{"formula": "omeiite (OsAs2)", "sg": "Pnnm", "case": "carriers: electrons", "xc": "PBEsol, with the gap widened to HSE06's", "ε∞ (scissor-corrected to the HSE06 gap)": 17.4, "static dielectric constant ε0 with a scissor correction to the HSE06 gap": 30.8}
{"formula": "TiSi2-type RuAl2", "case": "at 300 K", "measured": "thermal conductivity = 13 W/(m K) (polycrystal, 89% dense, 295 K, total conductivity of a poor electrical conductor)", "xc": "DFT (r2SCAN)", "phonon thermal conductivity along the a axis [W/m·K]": 18, "LTC along the b-axis [W/m·K]": 16, "lattice thermal conductivity along [001] [W/m·K]": 18}
{"formula": "GdOCl", "sg": "P4/nmm", "xc": "DFT (r2SCAN)", "bulk modulus B [GPa]": 81}
{"formula": "ZrTaTe4", "sg": "P-3m1", "xc": "r2SCAN+rVV10", "density [g/cm^3]": 7.51, "decomposition energy ΔEd (compound minus competing phases) [meV atom⁻¹]": 43, "cohesive energy per atom [eV per atom]": 4.76, "total density of states (TDOS) at EF [per eV per atom]": 0.57}
{"formula": "monoclinic Rb5InI6", "sg": "C2/m", "xc": "r2SCAN+rVV10", "E above hull [meV atom⁻¹]": 15, "cohesive energy per atom [eV per atom]": 2.79, "density [g/cm^3]": 3.81, "DFT+SOC formation energy [eV per atom]": -1.482}
{"formula": "monoclinic NaYb(SO4)F", "sg": "C2/c", "xc": "DFT (r2SCAN)", "E_form [eV per atom]": -2.41}
{"formula": "AlInAs2(100) [P-4m2] [zincblende (110)]/FeGa3(001) [P4_2/mnm]", "xc": "r2SCAN+rVV10 with HSE06 band edges", "Ev(film) - Ev(substrate) [eV]": -0.375, "Ec(film) - Ec(substrate) [eV]": 0.102}
{"formula": "tetragonal Cd4MnSeS4", "sg": "I-4", "xc": "r2SCAN+rVV10", "magnetic moment per atom [μB/atom]": 0.00}
{"formula": "TmAu(110) [Pm-3m]/CdSe(110) [F-43m] interface", "xc": "r2SCAN+rVV10 with HSE06 band edges", "remark": "this method failed a lab check: a barrier's change between two metals on one substrate; 4f levels left out", "electron Schottky barrier [eV]": -0.230, "hole Schottky barrier [eV]": 1.62}
{"formula": "monoclinic BeCuGaSe3", "sg": "Cc", "xc": "DFT (r2SCAN)", "conduction-band effective mass [m₀]": 0.16}
{"formula": "trigonal MnInPaO6", "sg": "P312", "xc": "r2SCAN+U shifted to the HSE06 gap", "lowest photon energy with direct absorption coefficient α_dir ≥ 1 μm⁻¹ [eV]": 3.64, "computed excess of the optical onset over the energy gap [eV]": 0.12, "lowest photon energy with direct absorption coefficient α_dir ≥ 10 μm⁻¹ [eV]": 3.90, "direct absorption coefficient at 589 nm [per μm]": 0.00, "ideal PCE at 0.5 μm absorber thickness (direct transitions only) [%]": 0.7}
{"formula": "triclinic C21H15ClO2S", "sg": "P-1", "xc": "r2SCAN+SOC", "spin-splitting energy ΔE (VB) [meV]": 0.00, "k-linear spin-splitting coefficient of the valence band [eV Å]": 0.00, "energy separation of the spin-split conduction bands [meV]": 0.00, "conduction-band spin-splitting coefficient α [eV Å]": 0.00}
{"formula": "ZnS(110) [F-43m] with a MgSe2(110) [Pa-3] overlayer", "xc": "r2SCAN+rVV10", "separation work [J/m2]": 0.630, "shortest interfacial contact distance [Å]": 2.41, "interface dipole [eV]": -0.104}
{"formula": "tetragonal EuRuGe", "sg": "P4/nmm", "xc": "DFT (r2SCAN)", "ρλ along the worst axis [×10⁻¹⁶ Ω m²]": 41.7, "transport spin polarisation [%]": 76}
{"formula": "trigonal LaFeIrO6", "sg": "P312", "xc": "r2SCAN+U", "shear elastic modulus [GPa]": 48.6, "Young's modulus E [GPa]": 131, "Poisson ratio": 0.34, "density [g/cm^3]": 6.66, "inverse volume compressibility [GPa]": 135, "universal elastic anisotropy (AU)": 0.87}
{"formula": "hexagonal Zr5Sb3P (0001) surface", "sg": "P6_3/mcm", "case": "terminated by Zr2P over Zr3Sb3", "xc": "DFT (r2SCAN)", "work function [eV]": 3.09}
{"formula": "monoclinic Ga2Te2Se", "sg": "Cm", "xc": "PET-OMAD-S+D3(BJ) (machine-learned potential)", "remark": "doubtful: the cell and its end members may not have kept one structure", "ΔH_mix relative to Ga2Se3 (C2/m) and Ga2Te3 (C2/m) [meV atom⁻¹]": 19.01}
{"formula": "La2Sb2O7", "sg": "P1", "xc": "DFT (r2SCAN)", "conduction-band effective mass [m₀]": 0.71}
{"formula": "monoclinic AgSbCl6", "sg": "C2/m", "xc": "r2SCAN+SOC", "spin-splitting energy ΔE (VB) [meV]": 0.00, "k-linear spin-splitting coefficient of the valence band [eV Å]": 0.00, "energy separation of the spin-split conduction bands [meV]": 0.00, "conduction-band spin-splitting coefficient α [eV Å]": 0.00}
{"formula": "rhombohedral ScTaMn4", "sg": "R3m", "xc": "DFT (r2SCAN)", "lightness (L*)": 79, "redness (a*)": 2, "CIE b*": 2, "chroma in the CIE L*a*b* colour space": 2}
{"formula": "monoclinic CuAlTeS", "sg": "Cc", "xc": "DFT (r2SCAN)", "stiffness matrix element C11 [GPa]": 115, "stiffness matrix element C12 [GPa]": 32.8, "stiffness matrix element C13 [GPa]": 57.7, "stiffness matrix element C22 [GPa]": 114, "stiffness matrix element C23 [GPa]": 57.1, "stiffness matrix element C33 [GPa]": 98.9}
{"formula": "Hg2Cd2Se3Te", "sg": "Pm", "xc": "Stillinger-Weber (force field)", "remark": "without LO-TO splitting", "highest optical phonon frequency at Γ [cm⁻¹]": 239}
{"formula": "triclinic K6Fe3Br14", "sg": "P1", "xc": "r2SCAN+U+rVV10", "E above hull [meV atom⁻¹]": 7, "density [g/cm^3]": 3.43}
{"formula": "monoclinic SrMgI4", "sg": "P2/m", "xc": "r2SCAN+rVV10", "computed energy gap [eV]": 3.57}
{"formula": "Rb2UBr4F2", "sg": "C2/m", "xc": "r2SCAN+U", "size of the spin moment per uranium atom with spin-orbit interaction included [Bohr magnetons]": 1.50, "spin contribution to the total magnetic moment with SOC [μB per formula unit]": 1.90}
{"formula": "tetragonal Sr2Rh4AgSn3", "sg": "P-4m2", "xc": "DFT (r2SCAN)", "5p orbital population per Sn atom (occupied states)": 2.8, "EF-referenced center of mass of the occupied Sn 5p partial DOS [eV]": -3.01}
{"formula": "trigonal Rh2AgB", "sg": "P-3m1", "xc": "DFT (r2SCAN)", "ratio of absorption cross-section to particle volume for a small sphere suspended in water at wavelengths of 400 to 700 nm [μm²/μm³]": 25, "ratio of absorption cross-section to particle volume for a small sphere suspended in water at wavelengths of 700 to 1350 nm [μm²/μm³]": 5.7}
{"formula": "1:2 ordered perovskite barium magnesium tantalate", "case": "N incorporated on the O sublattice (N_O), site 3e at 0.5 0 0, in the growth that favours it most", "xc": "r2SCAN with HSE06 band edges", "ΔEf(q = +1) with the Fermi energy at the VBM [eV]": 0.49, "ΔEf(q = 0) with the Fermi energy at the VBM [eV]": 1.87, "ΔEf(q = -1) with the Fermi energy at the VBM [eV]": 3.74}
{"formula": "Si2CGe", "sg": "I-42d", "case": "-0.75% biaxial strain in the (001) plane", "xc": "WC", "computed energy gap [eV]": 0.54}
{"formula": "tetragonal Ba2AuAlO4", "sg": "P4/mmm", "xc": "DFT-LDA", "average volume per atom [Å³/atom]": 15.0}
{"formula": "Ba2CuSbO6", "sg": "Fm-3m", "xc": "r2SCAN+U, by a search for non-collinear orders", "M_tot (noncollinear) [μB per formula unit]": 0.00}
{"formula": "3C-silicon carbide", "case": "C-vacancy-assisted migration of C-site N, q=+2, unpaired electrons: 1", "xc": "RPA+ on r2SCAN's orbitals", "remark": "r2SCAN's own value at that k-point differs by 0.37 eV from that with the cell's usual sampling, so the defect's levels disperse or its state differs; The program warned of lost_moment; this method missed its lab check", "E_mig for diffusion in three dimensions [eV]": 4.40}